| crystal | space group | theory | V/N [A^3/atom] | expt. |
|---|---|---|---|---|
| AgNbS2 | P63mc | r2SCAN+rVV10 | 18.0 | - |
| wurtzite GaN | P63mc | GGA-PBEsol | 11.4 | volume = 11.52 Å³/atom (diffraction) |